Measurements on Ti3Al (P63/mmc) find a volume of 16.72 Å³/atom (300 K, diffraction).
Q: What does r²SCAN give for D019 trititanium aluminide?
A: The volume per atom is 16.6 Å³/atom.

Q: What does r²SCAN give for Cs3Au3Bi2 (space group R-3m)?
A: The AMSET input high-frequency relative permittivity is 8.3, the DP constant for holes is 0.7 eV and the relative contribution of polar optical phonons to hole scattering in the pure crystal at 600 K is 91 %.

Experimentally, Ni2Y (Fd-3m) has a volume of 15.26 Å³/atom (diffraction).
Q: What does revPBE give for cubic Laves phase Ni$_{2}$Y?
A: The volume per atom is 15.5 Å³/atom.

Task: estimate the GGA-PBEsol result for praseodymium gallium garnet (Ga$_{5}$Pr$_{3}$O$_{12}$).
Answer: formation energy -2.52 eV/atom

Task: estimate the GW (G0W0 from LDA) result for cubic BaCl2 (space group Fm-3m).
Answer: computed lowest direct band-gap energy E$_{dir}$ 7.985 eV

Task: estimate the r²SCAN+rVV10 with independent particles and HSE06's gap, where absorption reaches 1 per μm result for Hg2TaOF4 (space group P-1) (remark: by direct transitions alone, 0.69 eV above the indirect gap).
Answer: optical absorption edge taken at α = 1 μm⁻¹ 2.30 eV

Task: estimate the HSE06 result for PuAsSe (space group P4/nmm).
Answer: volume per atom 23.1 Å³/atom

Q: What does WC give for α-titanium (space group P6$_{3}$/mmc)?
A: The ρ$_{0λ}$ within the basal plane is 12.37 10⁻¹⁶ Ω m² and the ρλ figure of merit for c-axis transport is 9.863 10⁻¹⁶ Ω m².

Q: What does r²SCAN give for BaTi2Rh4Ge2 (space group P4/mmm)?
A: The D$_{calc}$ is 8.08 g/cm^3, the E$_{compound}$ − E$_{competing}$ phases is 1 meV atom⁻¹, the cohesion energy is 5.37 eV/atom and the DOS(E$_{F}$) is 0.27 per eV per atom.

Task: estimate the r²SCAN result for orthorhombic Be$_{2}$Re$_{3}$Si$_{4}$ (space group Immm) (remark: the magnetic order is undecided).
Answer: highest magnetic moment on any atom 0.08 Bohr magnetons, magnetisation μ$_{0M}$ 0.03 T, magnitude of the spin polarization at the Fermi level 6 % and energy by which FM order is favored over the best competing order 1 meV per magnetic atom

Q: What does GGA-PBEsol give for trigonal ScInN$_{2}$ (space group P3m1) (at the lattice parameters of InAlN$_{2}$)?
A: The static relative permittivity is 10.9.

Q: What does GGA-PBEsol give for Ta2VN3 (space group P-6)?
A: The volume per atom is 10.5 Å³/atom.

Task: estimate the PBEsol result for α-quartz SiO$_{2}$ with 2 extra B and 3 extra O (charge state −2, configuration 416804).
Answer: energy relative to the starting structure -2.36 eV

Q: What does MACE-MPA-0 (machine-learned potential) give for gamma titanium monoaluminide (external pressure of 20 GPa)?
A: The volume per atom is 14.3 Å³/atom.

Q: What does r²SCAN give for Sr2Cu2MnO2Se2 (space group I4/mmm)?
A: The D$_{calc}$ is 5.90 g/cm^3, the E$_{compound}$ − E$_{competing}$ phases is 100 meV atom⁻¹ and the cohesion energy is 4.49 eV/atom.

Task: estimate the GGA-PBE result for orthorhombic CrSF (space group Imma).
Answer: D$_{calc}$ 3.42 g/cm^3, E$_{compound}$ − E$_{competing}$ phases 246 meV atom⁻¹, cohesion energy 4.12 eV/atom and DOS(E$_{F}$) 0.52 per eV per atom

Q: What does HSEsol give for orthorhombic ScCuBaS$_{3}$ (space group Cmcm)?
A: The net magnetization is 0.00 Bohr magnetons per atom.

Task: estimate the GGA-PBEsol result for HfTaVC2 (space group R3m).
Answer: ρλ figure of merit for c-axis transport 22.64 10⁻¹⁶ Ω m²

Task: estimate the r²SCAN result for trigonal WTaGe (space group P3m1).
Answer: electronic density of states near the Fermi level (within about 0.2 eV) 0.435 states/eV per atom, mean Fermi speed 5.472 10⁵ m/s, Hill shear modulus 66.57 GPa, Young's modulus E in the Hill approximation 177.8 GPa, C$_{11}$ 252.8 GPa and C$_{12}$ 112.4 GPa

Q: What does r²SCAN give for hexagonal Al$_{2}$Pt$_{3}$Sr (space group P6/mmm)?
A: The formation energy is -1.11 eV/atom.

Task: estimate the PBEsol+DMFT at 1200 K with a fixed double counting, paramagnetic result for hexagonal PtCo$_{3}$ (space group P6$_{3}$/mmc) (double counting: fixed, kelvin: 1200).
Answer: DMFT gap in the paramagnetic phase 0.0 eV, ratio of the DMFT effective mass to the band mass 2.2, Sommerfeld constant per formula unit calculated within DMFT 58.7 mJ/(mol K²), max. long-lived local moment m$_{z}$ (DMFT, PM phase) 1.2 Bohr magnetons and maximum instantaneous local moment along a single axis (DMFT) 1.71 Bohr magnetons

Q: What does r²SCAN+rVV10 give for rhombohedral cesium sodium scandium chloride (space group R$\bar{3}$m)?
A: The formation energy is -2.46 eV/atom.

Measurements on CdS (wurtzite, P63mc) at ambient pressure find a linear thermal expansion coefficient of 4 10⁻⁶/K.
Q: What does GGA-PBE give for zinc-blende CdS (space group F-43m) (at 2 GPa) (remark: doubtful)?
A: The average linear thermal expansion coefficient at 300 K is 3.051 ×10⁻⁶ K⁻¹.

Task: estimate the GGA-PBEsol result for B2 RhAl (space group Pm-3m).
Answer: highest Γ-point phonon frequency of the simulation cell 341.7 1/cm, Voigt-Reuss-Hill Poisson ratio ν$_{VRH}$ 0.284, isotropic aggregate V$_{P}$ 6.585 km s⁻¹, transverse elastic wave velocity in the polycrystal 3.617 km s⁻¹ and Debye temperature Θ$_{D}$ from the average sound velocity 508.9 K